Sr$_6$Ca$_2$Mn$_3$Fe$_5$O$_{24}$ (space group P2) by r2SCAN+U -> formation energy per atom -2.33 eV/atom
CoFe$_2$Cu$_2$ (space group P2/m) by AM05 (remark: doubtful: it includes the strain energy of another functional's geometry) -> formation energy per atom 0.14 eV/atom
Hf$_2$BiSb$_3$ (space group Fmm2) by DFT-PBEsol -> formation energy per atom -0.40 eV/atom
MnTe2O5 (space group P42/nbc) by r2SCAN+U -> formation energy per atom -1.44 eV/atom
SnCd2Zn2Te5 (space group R3m) by DFT-PBEsol -> formation energy per atom -0.27 eV/atom
Ni$_2$InSn (space group Pmmn) by DFT-r2SCAN -> formation energy per atom -0.14 eV/atom
Pb$_2$CdS$_2$Se (space group C2/m) by AM05 (remark: doubtful: it includes the strain energy of another functional's geometry) -> formation energy per atom -0.48 eV/atom
PdAuF$_6$ (space group P2$_1$/c) by DFT-r2SCAN -> formation energy per atom -1.26 eV/atom
Sr$_3$Ca$_3$Si$_{10}$ (space group C2) by DFT-r2SCAN -> formation energy per atom -0.40 eV/atom
ZnNiSnF$_6$ (space group P312) by r2SCAN+U -> formation energy per atom -2.40 eV/atom
SnCSi (space group P$\bar{3}$m1) by DFT-HSE06 -> formation energy per atom 0.48 eV/atom
Y2AlSn2 (space group Immm) by DFT-r2SCAN -> formation energy per atom -0.65 eV/atom
Y$_2$AuZn (space group Fm$\bar{3}$m) by PET-MAD-S 1.6 (machine-learned potential) -> formation energy per atom -0.67 eV/atom
Nb$_2$BSb (space group P6$_3$/mmc) by DFT-r2SCAN -> formation energy per atom -0.53 eV/atom
CaRuAs (space group P$\bar{6}$m2) by DFT (LDA) (remark: doubtful: it includes the strain energy of another functional's geometry) -> formation energy per atom -0.43 eV/atom
Ba2Au3In4Ge (space group P-4m2) by DFT-r2SCAN -> formation energy per atom -0.60 eV/atom
Nd$_2$ZrSe$_5$ (space group Pnma) by DFT-r2SCAN -> formation energy per atom -1.98 eV/atom
Mg$_2$Cd$_5$S$_5$Se$_2$ (space group Cm) by PBEsol+D3(BJ) (remark: doubtful: it includes the strain energy of another functional's geometry) -> formation energy per atom -0.82 eV/atom
Fe$_8$Au (space group Immm), FM state by DFT-PBEsol -> formation energy per atom 0.09 eV/atom
Ag$_6$VF$_{12}$ (space group P$\bar{1}$) by r2SCANh -> formation energy per atom -1.79 eV/atom
ScHf$_2$Fe$_4$Ge$_4$ (space group Immm) by DFT-r2SCAN -> formation energy per atom -0.46 eV/atom
MoAlB MAB phase by DFT-PBEsol -> formation energy per atom -0.48 eV/atom; vs measured: formation enthalpy = -132 kJ/mol, or -0.456 eV/atom (layered orthorhombic MoAlB, ceramic, 298 K, thermal analysis and calorimetry with literature data for MoB and Al)
SrMg$_6$Ge$_2$ (space group P4/mmm) by DFT-r2SCAN -> formation energy per atom -0.28 eV/atom
Ga$_2$AsTe (space group P$\bar{3}$m1) by r2SCAN+rVV10 -> formation energy per atom -0.39 eV/atom